Calculated properties

Compound; Symmetry; Case; experimental value; Theory; Result
YMnO3; P63cm; -; a = 6.115, c = 11.378 Å (powder, 298 K, synchrotron XRD); BLYP; "cell parameter a 6.217 angstrom; c 11.594 angstrom"
Cs4AuCuAs2; C2/m; +1.5% uniaxial strain along [100]; -; r²SCAN; "cell parameter a 7.912 angstrom; lattice parameter b 11.17 angstrom; c 6.503 angstrom; ρ 5.442 g/cm^3; average nearest-neighbor distance 3.022 angstrom; minimum first-shell coordination distance d_min of As 2.329 angstrom"